Computed values

- cubic barium scandium tin oxide (Ba2ScSnO6) in #225: OFR2 volume 14.2 Å³ per atom
- sillimanite (Al2SiO5), (010) surface plane: r2SCAN meta-GGA surface energy 0.77 J/m²
- Rb2PtS2(011) on a hexagonal CdS(10-10) substrate: r²SCAN+rVV10 work of separation 0.44 J/m², shortest distance across 2.60 Å, interface dipole -1.79 eV
- Na2MoO4 in Fd-3m: PET-MAD (a learned potential that was trained on r²SCAN), at its own relaxed structure and not DFT's volume 13.2 Å³ per atom [lab value: volume = 13.50 Å³/atom (298 K, diffraction)]
- orthorhombic Zr6InBi intermetallic in #38: r2SCAN meta-GGA states at the Fermi level 0.68 per eV per atom
- Re(0001)/rutile-structured SiO2(110) interface: r²SCAN+rVV10 with HSE06 band edges electron barrier 3.50 eV
- tetragonal copper gold gallium sulfide (CuAuGa2S4) in #82: r²SCAN shifted to the HSE06 gap refractive index at 589 nm (across c) 2.97, refractive index at 589 nm (along c) 2.86
- LaRu4B4 in P42/n: r2SCAN meta-GGA states at the Fermi level per eV per atom of its element (La 5d) 0.33, states at the Fermi level per eV per atom of its element (La 4f) 0.15, states at the Fermi level per eV per atom of its element (Ru 4d) 1.18, states at the Fermi level per eV per atom of its element (B 2p) 0.22